First-principles data

Na$_{3}$NbS$_{4}$ (space group I$\bar{4}$3m) by r²SCAN+D3 -> formation energy -1.30 eV/atom
CaPt$_{2}$Al$_{2}$ (space group I4/mmm) by r²SCAN -> volume 18.7 Å³/atom
Cs3LuAs2 (space group Ibam) by r²SCAN+rVV10 -> density 4.89 g/cm³, energy above competing phases 2 meV/atom, cohesive energy 3.05 eV/atom
PtSe2 (space group P63mc) by r²SCAN+rVV10, averaged at 300 K -> mean hole mass 0.76 mₑ
LiMg2AgC6 (space group P1) by r²SCAN -> volume 15.7 Å³/atom
Sr3O2(O2) (space group C2/m) by r²SCAN -> electronic permittivity 3.41, lowest optical vibration at Γ -40 cm⁻¹, highest vibration at Γ, with the longitudinal shift 989 cm⁻¹
rock-salt CdO, substitutional fluorine impurity at the oxygen site (FO), 1 out of 16 by PBE+D3 (remark: doubtful) -> substitution energy -1.37 eV
(100)-oriented Pb$_{3}$Cd$_{2}$Te$_{5}$ surface (space group C2/m), 19.2 Å thick film by GGA-PBE -> surface electron affinity 4.38 eV
AgCuSn$_{2}$ (space group P$\bar{3}$m1) by GGA-PBEsol -> elastic constant C13 56.35 GPa, elastic constant C33 135.9 GPa, elastic constant C44 40.80 GPa, Drude plasma energy (mean over directions) 7.474 eV, Drude plasma energy (in the basal plane) 8.038 eV, Drude plasma energy (along c) 6.192 eV
ScAlAs$_{2}$ (space group P$\bar{4}$m2) by r²SCAN -> computed smallest direct gap 1.657 eV
Ca$_{3}$O$_{2}$Te (space group P$\bar{3}$m1) by r²SCAN -> magnetic moment 0.00 μB/atom
GaAs, at a pressure of 3 GPa by GGA-PBE -> volume 22.7 Å³/atom [expt.: GaAs (F-43m) at ambient pressure: volume = 22.59 Å³/atom (diffraction)]
Na$_{2}$Sr$_{2}$N (space group P$\bar{3}$m1), wavelength: 633, thickness: 10 by r²SCAN+rVV10, from the optical spectrum -> plasma energy of the free electrons 3.85 eV
K$_{3}$As (space group P6$_{3}$/mmc) by vdW-DF3-opt2 -> density 2.19 g/cm³, energy above competing phases -83 meV/atom [expt.: density = 2.14 g/cm³]
fcc Ca (space group Fm$\bar{3}$m), under biaxial strain of +1% in the (111) plane by AM05 -> density of states within about 0.2 eV of the Fermi level 1.299 states/eV per atom, mean Fermi velocity 3.742 10⁵ m/s, Drude plasma energy (along c) 4.028 eV, resistivity times mean free path, ρλ (mean over directions) 12.74 10⁻¹⁶ Ω m², resistivity times mean free path, ρλ (in the basal plane) 13.12 10⁻¹⁶ Ω m², resistivity times mean free path, ρλ (along c) 12.04 10⁻¹⁶ Ω m²
WSSe (space group Pm), sheet, 2 layers by SevenNet-l3i5+D3(BJ) (machine-learned potential) -> cleavage energy 0.53 J/m2
KYO$_{2}$ (space group R$\bar{3}$m) by BLYP -> elastic constant C33 133.4 GPa, elastic constant C44 32.78 GPa, Poisson's ratio (Hill average) 0.235, longitudinal speed of sound in a polycrystal 6.049 km/s, transverse speed of sound in a polycrystal 3.558 km/s, elastic Debye temperature 457.5 K
SrSi$_{2}$ (space group P6/mmm), lattice parameters set to SrGa$_{2}$ values by PW91 -> density of states within about 0.2 eV of the Fermi level 0.615 states/eV per atom, mean Fermi velocity 6.240 10⁵ m/s
Rb$_{3}$Mn$_{2}$F$_{7}$ (space group I4/mmm) by r²SCAN+U+rVV10 -> magnetic moment 0.00 μB/atom
Sc$_{2}$Co$_{3}$Al (space group R32) by r²SCAN -> volume 14.6 Å³/atom
zircon-type LuVO$_{4}$ by r²SCAN (remark: doubtful) -> hole mass (harmonic mean over directions) 6.865 m_e
Ce2Cr4Al3C3 (space group C2/m) by r²SCAN -> volume 14.3 Å³/atom
AlCu (space group P63/mmc) by GGA-PBEsol -> elastic constant C13 79.96 GPa, elastic constant C33 257.7 GPa, elastic constant C44 51.34 GPa, Drude plasma energy (mean over directions) 6.271 eV, Drude plasma energy (in the basal plane) 6.181 eV, Drude plasma energy (along c) 6.446 eV
cubic RbPbBr$_{3}$ by r²SCAN+rVV10 -> volume 40.5 Å³/atom